Calculated properties

r2SCAN gives PbAu4AgMg2 (P6_3/mmc, #194) a volumetric mass density of 12.18 g/cc, an energy relative to competing phases of 51 meV atom⁻¹, a cohesive energy (E_coh) of 3.16 eV/atom and a density of states at the Fermi energy of 0.30 per eV per atom.

r²SCAN+rVV10 predicts that CuAgCl2 (P2/m, #10) has a volumetric mass density of 4.83 g/cc, an energy relative to competing phases of 58 meV atom⁻¹ and a cohesive energy (E_coh) of 3.08 eV/atom.

PBEsol gives TiNb2C3 (P-3m1, #164) a volumetric mass density of 7.003 g/cc, a mean distance to the closest neighbouring atom of 2.194 Å, a unit-cell edge length a of 3.115 Å, a lattice parameter c of 7.609 Å and a mean Nb-site bond distance (CN = 6) of 2.213 Å.

r2SCAN gives V5Cs2O13 (I4mm, #107) a calculated E_gap of 0.98 eV.

PBEsol on HSE06 bands + spin-orbit coupling predicts that AlB2As3 (I-4m2) has an electron mobility (directional average, 300 K) of 331.7 cm²/Vs, a μ_e in the basal plane at 300 K of 394.6 cm²/Vs, a μ_e,∥c (300 K) of 205.9 cm²/Vs, a μ_h (300 K, directional average) of 1549 cm²/Vs, a basal-plane hole mobility at 300 K of 1639 cm²/Vs and a μ_h along c at 300 K of 1369 cm²/Vs.

r2SCAN gives VHfAs (P4/nmm, #129) an enthalpy of formation of -0.86 eV/atom.

r2SCAN gives Bi9Mg12Pm (Immm, #71) an enthalpy of formation of -0.31 eV/atom.

PBE gives EuNi2As2 (P4/nmm) a volumetric mass density of 8.24 g/cc, a cohesive energy (E_coh) of 4.23 eV/atom and a density of states at the Fermi energy of 0.87 per eV per atom.

r2SCAN gives lanthanum lutetium oxide (Pnma, #62) a proportion of κ_L due to wave-like phonon tunnelling at 300 K (Boltzmann equation, r2SCAN) of 16 %, a κ_L,max/κ_L,min (r2SCAN, 300 K) of 1.1, a minimum over directions of the r2SCAN lattice thermal conductivity (LTC) at 300 K of 2.75 W/m-K, an average frequency-normalised phonon broadening at 300 K at the r2SCAN level of 4.1 %, a lattice contribution to the thermal conductivity at 300 K, maximized over direction (Boltzmann equation, r2SCAN functional) of 2.89 W/m-K and a r2SCAN BTE mean free path Λ_50 at 50% thermal conductivity accumulation at 300 K of 40.5 nm.

PET-OMat-S (machine-learned potential) predicts that NbTiCN (I4_1md, #109) has a C44 of 142.7 GPa, a polycrystalline Poisson's ratio ν (Hill average) of 0.246, a longitudinal wave velocity of the polycrystalline aggregate of 8.665 km s⁻¹, a transverse sound velocity v_t of the polycrystalline aggregate of 5.028 km s⁻¹ and a Debye characteristic temperature from elastic data of 755.4 K. When NbTiCN (alloy, Fm-3m) is measured, the Poisson's ratio is 0.22 (sound velocity).

LDA predicts that neutral Ga_i in ordered GaTe0.25Se0.5S0.25 (P3m1, #156) (32-atom host supercell, chemical potentials taken from the elemental phases) (remark: doubtful: it includes the strain energy of another functional's geometry) has an E_f of 0.96 eV.

LDA gives NbIr2Al (P4/mmm) an enthalpy of formation of -0.79 eV/atom.